Task: estimate the TPSS result for Mg2LiNi (space group P4/mmm, No. 123).
Answer: mean atomic volume 16 Å³ per atom

Task: estimate the r2SCAN result for gamma′-TaCo3 (ISPIN = 1).
Answer: mean atomic volume 12 Å³ per atom
In the lab, TaCo3 (Pm-3m) shows a volume of 12.36 Å³/atom (diffraction).